DFT results

| Crystal | Symmetry | Case | Functional | Remark | Result | lab value |
|---|---|---|---|---|---|---|
| Pt₂CoAl₃ | #123 | - | LDA | doubtful: it includes the strain energy of another functional's geometry | heat of formation -0.83 eV/atom | - |
| Y2ZnS4 | Pnma | - | r2SCAN | without LO-TO splitting | ω_max(Γ) 365 cm⁻¹ | - |
| Ag₄CuI₅ | #82 | - | r²SCAN+rVV10 | - | crystallographic density Dx 5.72 g/cc; formation energy with respect to competing phases 24 meV per atom; cohesion energy 2.64 eV/atom | Ag0.8Cu0.2I (alloy, miersite, F-43m): density = 5.64 g/cm³ (natural mineral, pycnometer) |
| La₃RhPd | #14 | - | r2SCAN | - | La 5d orbital occupancy per atom 2.1; centre of gravity of the occupied La 5d states with respect to the Fermi energy -1.84 eV; La 4f orbital occupancy per atom 0.2; centre of gravity of the occupied La 4f states with respect to the Fermi energy -2.01 eV; Rh 4d orbital occupancy per atom 8.3; centre of gravity of the occupied Rh 4d states with respect to the Fermi energy -2.52 eV | - |
| Ag₃AsSe₄ | #31 | - | r2SCAN | - | heat of formation -0.11 eV/atom | - |
| AgAlSiSe4 | I-4 | Ti on Al's site | r²SCAN+rVV10 with HSE06 band edges | - | emission FWHM at 300 K for electron capture in charge state +1 0.23 eV | - |
| Tl2Cd(CO3)2 | R-3m | - | r²SCAN+rVV10 | - | energy spacing of the two uppermost valence bands 0.05 eV | - |
| Zr2S3Se | - | sheet | HSEsol | - | theoretical electronic band gap 1.56 eV | - |
| Sr₂Rh₃O₈ | #12 | - | r2SCAN | - | conduction-band effective mass 5.40 mₑ | - |
| MnRh₅Zn₄ | #123 | - | r2SCAN | metallic, and in good metals electrons carry most of the heat | B/G ratio 2.34; vl 5.40 km s⁻¹; transverse sound velocity 2.82 km s⁻¹; average sound speed v_avg 3.15 km s⁻¹; Debye characteristic temperature 395 K; glass limit of κ_lat 1.1 W/m-K | - |
| BiCuP₂Se₆ | #148 | - | HSE06 | - | theoretical Eg (direct) 2.17 eV; theoretical band gap in the presence of spin-orbit coupling 1.62 eV; theoretical minimum direct band gap with spin-orbit coupling 1.80 eV | BiCuP2Se6 (P-31c): band gap = 1.2 eV (powder, 295 K, diffuse reflectance) |
| Tl2UBr5Cl | I4mm | - | r²SCAN+rVV10 shifted to the HSE06 gap | - | long-wavelength index of refraction 1.91; ε_inf 3.65; real part of the complex refractive index at 589 nm 1.95; optical birefringence (λ → ∞) 0.004; Δn(589 nm) 0.005; Abbe number Vd 32 | - |
| Rb3AlF6 | I4/mmm | on the lattice of Cs3AlF6 | HSE06 | - | theoretical Eg (direct) 6.951 eV | - |
| AcCmV₂O₈ | #119 | - | r2SCAN | - | electron density-of-states effective mass 0.74 mₑ; CB effective density of states at 300 K 1.6e+19 cm⁻³; energy offset of the next same-spin conduction band 0.55 eV; opposite-spin CB edge relative to the overall CB minimum 0.10 eV; valence-band hole effective mass 5.6 mₑ; mh* (DOS) 5.0 mₑ | - |
| ω-Ti | - | +1.2% [11̄00] uniaxial strain | r2SCAN | - | lowest optical phonon frequency at Γ (imaginary shown as negative) 140.0 cm⁻¹ | - |
| Na3B3O5(OH)2 | Pnma | - | r2SCAN | - | conduction-band effective mass 0.58 mₑ | - |